r²SCAN predicts that the Ba2Rh2Zn (11-20) surface (R-3m, No. 166) (8.9 Å thick film) has a mean distance to the nearest neighbour of 2.601 Å, a distance between the film's outermost nuclei of 7.806 Å and a shortest distance between two atoms of 2.541 Å.
r2SCAN shifted to the HSE06 gap predicts that Ca2Fe2N3 (C2/m, No. 12) has a refractive index at long wavelengths of 3.19, an electronic permittivity of 10.2, a refractive index at 589 nm of 3.47, a birefringence at long wavelengths of 0.500, a birefringence at 589 nm of 0.896 and an onset of direct absorption at 1 per μm of 1.59 eV.
HSE06 gives C12H10Cl2Cu2N2 (P21/c, No. 14) a theoretical least direct gap of 1.87 eV and a theoretical band gap with spin-orbit coupling of 1.81 eV.
GGA-PBEsol predicts that Sc4RhCu2In (R-3m, No. 166) (+1.5% shear deformation between [0001] and [1-100]) has a density of states within about 0.2 eV of the Fermi level of 0.665 states/eV per atom, an energy relative to the unstrained cell of 0.456 meV/atom and a shear stress of 0.547 GPa.
r2SCAN+U gives vanadium monoxide (Pmmn, No. 59) (at a temperature of 600 K) a lattice thermal conductivity (a) of 31 W/(m K), a lattice thermal conductivity (b) of 26 W/(m K) and a lattice thermal conductivity (c) of 23 W/(m K).
HSE06 predicts that N on Ge's site next to Sb on Ge's site in diamond-cubic Ge (Fd-3m) has a binding energy (positive if they attract) (N_Ge(-1) + Sb_Ge(+1) → N_Ge–Sb_Ge(0)) of 1.08 eV.
r²SCAN predicts that neutral v_Fe in FeTa3S6 (P6322, No. 182) (Fe-rich limit) has a formation energy of 0.64 eV.
In experiments on GeO2 (rutile, P42/mnm), the band gap is 4.68 eV (10 K, optical absorption). HSE06 predicts that germanium dioxide (P6322, No. 182) has a theoretical band gap of 5.36 eV.
r2SCAN+U gives KFeCl3 (Pnma, No. 62) a field gradient Vzz (K) of 0.97 ×10²¹ V/m², a field gradient's asymmetry (K) of 0.83, a quadrupole coupling size (K) of 1.42 MHz, a highest NQR line (K) of 0.787 MHz, a field gradient Vzz (Fe) of 16.2 ×10²¹ V/m² and a field gradient's asymmetry (Fe) of 0.16.
HSE06 predicts that Hf2CrIn (P4/mmm) (+2.4% uniaxial strain along [100]) (remark: doubtful: differences from other cells or methods may come from unequal k-meshes, smearings or other settings) has a lowest optical phonon at the zone centre (negative if imaginary) of 77.28 cm⁻¹.
r2SCAN+D3(BJ) gives zirconium molybdate (C2/m, No. 12) a hole mass (harmonic mean over directions) of 2.249 m_e.
HSE06 predicts that K3CeAc2O6 (C2/m, No. 12) has a sizes of the largest moments within atomic spheres (Ce) of 0.94 μB.
r²SCAN predicts that Ti3Ta2NbCu3Ru3 (Cmm2, No. 35) has a volume of 14.8 Å³/atom.
r²SCAN predicts that lithium niobite (R3m, No. 160) has a theoretical smallest direct gap of 1.873 eV.
r2SCAN with spin–orbit coupling predicts that FeCo6Ni (Amm2) has a spin magnetisation of 1.92 T.
r2SCAN+rVV10 predicts that AgBiIn4Se8 (R3m, No. 160) has a states at Fermi level with spin-orbit coupling of 0.03 per eV per atom.
r²SCAN gives Re3Ga (Fm-3m) (on the lattice of Mn3Ga) (remark: doubtful) a lowest optical phonon at the zone centre (negative if imaginary) of 60.79 cm⁻¹.
r2SCAN+rVV10 shifted to the HSE06 gap gives K3PrY2Te6 (C2/m, No. 12) a refractive index at long wavelengths of 2.48, an electronic permittivity of 6.16, a refractive index at 589 nm of 2.78, a birefringence at long wavelengths of 0.169, a birefringence at 589 nm of 0.305 and an onset of direct absorption at 1 per μm of 2.80 eV.
r2SCAN+U+rVV10 shifted to the HSE06 gap predicts that CsMo3I3Cl4 (P-31c, No. 163) has a refractive index at 589 nm (across c) of 2.39 and a refractive index at 589 nm (along c) of 2.36.
r²SCAN predicts that Ca2Pt4Ga3Bi (P-4m2, No. 115) has a volume of 19.9 Å³/atom.
r²SCAN gives URuH5 (Immm, No. 71) an electrons per atom (filled shells, U 6d) of 2.1, a band centre from the Fermi level (filled shells, U 6d) of -4.81 eV, an electrons per atom (filled shells, U 5f) of 3.0, a band centre from the Fermi level (filled shells, U 5f) of -0.60 eV, an electrons per atom (filled shells, Ru 4d) of 7.3 and a band centre from the Fermi level (filled shells, Ru 4d) of -2.88 eV.
r2SCAN shifted to the HSE06 gap with spin–orbit coupling predicts that SrMgBiH (P4/nmm, No. 129) has a theoretical onset above band gap of 1.01 eV, an onset of direct absorption at 10 per μm of 2.26 eV, a direct absorption at 589 nm of 5.8 per μm and an efficiency of an ideal solar cell 0.5 μm thick by direct absorption of 6.3 %.
r2SCAN+rVV10 with HSE06 band edges gives orthorhombic barium germanate (001) on top of tetragonal AlGaAs2(001) [zincblende (100)] a valence offset (film less substrate) of -3.65 eV and a conduction offset (film less substrate) of 0.108 eV.
r2SCAN with HSE06 band edges gives Zr on Sm's site in KNaSmTaO5 (P4/nmm) (in the growth that favours it most) (remark: further charges may be stable) a formation energy with Fermi level at valence band top (charge +1) of -2.50 eV and a formation energy with Fermi level at valence band top (charge -1) of 7.04 eV.